According to r2SCAN+rVV10, Tl2PtS2 (Immm) has a ΔHf of -0.44 eV atom⁻¹. At the r2SCAN meta-GGA level, Ti3N4 (Pm-3m) shows a largest atomic magnetic moment of 0.29 Bohr magnetons, a μ0M of 0.12 T, an absolute spin polarisation at the Fermi level of 58 % and a ferromagnetic stabilization energy relative to the lowest competing magnetic order of 15 meV per magnetic atom. According to HSEsol, Cs4Sb2I3Cl9 (Cm) has a calculated VBM–CBM gap of 1.06 eV. According to r2SCAN meta-GGA, Rb2Sn2O3 (R-3m) has an AMSET-calculated p-type mobility at room temperature along the axis with the second-highest mobility of 76 cm2/V·s, a fraction of hole scattering due to polar phonons in the pure crystal at room temperature of 100 %, an AMSET electrical conductivity at room temperature for a hole concentration of 10¹⁹ cm⁻³ of 171 S/cm and an AMSET-calculated mobility at room temperature for a hole concentration of 10¹⁹ cm⁻³ of 107 cm2/V·s. At the r2SCAN meta-GGA level, zircon-type NbBO4 shows a highest Γ-point phonon frequency without LO–TO splitting of 986 cm-1, a phonon frequency ω of the strongest Raman-active mode with 700 < ω < 1400 cm⁻¹ of 969 cm-1, a differential Raman cross-section per unit volume of the most intense peak between 700 and 1400 cm⁻¹ of 480.0 10⁻⁹ per cm and steradian, a total Raman scattering efficiency in the 700–1400 cm⁻¹ range (excluding LO modes) of 841.1 10⁻⁹ per cm and steradian and an integrated intensity of the strongest Raman peak between 700 and 1400 cm⁻¹ relative to the whole spectrum of 32 %. According to PBE perturbation theory for the electronic part and Born charges, with r2SCAN-D4 force constants, CHA-SiO2 (1 S bridges) has an εs of 2.94. According to BEEF-vdW, KSrMoN3 (Cc) has a V/N of 20.0 Å³/atom. According to r2SCAN meta-GGA, TlMnRhSe3 (Cmcm) has a largest atomic magnetic moment of 3.89 Bohr magnetons, a μ0M of 0.00 T and a ferromagnetic stabilization energy relative to the lowest competing magnetic order of -99 meV per magnetic atom. According to PET-OMAD-S (machine-learned potential), MoRuSi (F-43m) has a ΔHf of -0.21 eV atom⁻¹. At the PBE+U level, Cr2VF6 (C2) shows a V/N of 13.4 Å³/atom. At the PBEsol+D3 level, CsZnCl3 (Pm-3m) shows a V/N of 24.1 Å³/atom. According to r2SCAN+rVV10, Li2AgAl (F-43m) has a ρ of 4.04 g/cm^3, an energy above the lowest-energy combination of other phases of -11 meV atom⁻¹, a cohesive energy per atom of 2.75 eV atom⁻¹ and a density of states at the Fermi level of 0.31 per eV per atom. At the r2SCAN meta-GGA level, Nb3RuAs8 (Cm) shows a V/N of 17.8 Å³/atom. At the PBE+D3(BJ) level, GaAlP2 (R3m) shows a hole eff. mass (directional harmonic avg.) of 0.293 m_e. According to r2SCAN meta-GGA, ZrTlB (P-6m2) has a ρ of 9.71 g/cm^3, a cohesive energy per atom of 5.19 eV atom⁻¹ and a density of states at the Fermi level of 0.40 per eV per atom. According to r2SCAN meta-GGA, WAlN2 (P3m1) has a D(E) averaged from about 0.4 eV below to about 0.4 eV above EF of 0.540 states/eV per atom. At the r2SCAN meta-GGA level, Ni2BeZn (Fm-3m) shows a ρ of 7.73 g/cm^3, an energy above the lowest-energy combination of other phases of 98 meV atom⁻¹, a cohesive energy per atom of 3.90 eV atom⁻¹ and a density of states at the Fermi level of 0.36 per eV per atom. According to r2SCAN meta-GGA, LiSbO3 (Pnna) has an electron effective mass for density of states calculations of 0.44 m_e, an electron effective mass in the lightest direction of 0.39 m_e, a maximum directional electron effective mass of 0.56 m_e, an interband spacing to the next-higher band at the electron band edge of 2.16 eV, a hole density-of-states effective mass of 3.43 m_e and a mh* along the lightest direction of 1.23 m_e. According to DFT (PBE), rock-salt TaC (Fm-3m) has a V/N of 11.2 Å³/atom. When it is measured, the volume is 11.04 Å³/atom (diffraction). According to r2SCAN meta-GGA, NaTe (P42/mcm) has a ΔHf of -0.73 eV atom⁻¹. Experimentally, NaTe (phase not stated) has a formation enthalpy of -173.3 kJ/mol. At the r2SCAN+rVV10 level, Tl2PbHfSe4 (C2/c) shows an average effective mass of the heavier carrier of 0.32 m_e. According to r2SCAN+rVV10, YGaI (P-3m1) has a −Re(ε)/Im(ε) at a wavelength of 633 nm of 0.00, a spectral reflectance at 633 nm of 46 %, an absolute reflectance anisotropy between polarizations at 633 nm of 21 points and a visible light transmittance of a film 10 nm thick of 37 %. According to DFT (PBEsol), fluorite CaF2 (at 5 GPa) (remark: without LO-TO splitting) has a maximum zone-center phonon frequency (no LO-TO splitting) of 348 cm-1. Experiment gives CaF2 (fluorite, Fm-3m) at ambient pressure a highest zone-centre phonon of 320 cm⁻¹ (Raman spectroscopy). According to an independent-particle absorption spectrum (r2SCAN, shifted to HSE06's gap), double perovskite La2ZnPtO6 (gap: HSE06, wavelength: 589, thickness: 500) has a calculated energy of the absorption threshold above the fundamental gap of 0.46 eV, a variation of the optical absorption onset with polarisation of 0.05 eV, an optical absorption coefficient α at 589 nm of 0.00 per μm, a maximum theoretical power conversion efficiency (PCE) of a solar absorber layer 500 nm thick of 0.5 %, a refractive index n (λ = 589 nm) of 2.37 and a birefringence at 589 nm of 0.028.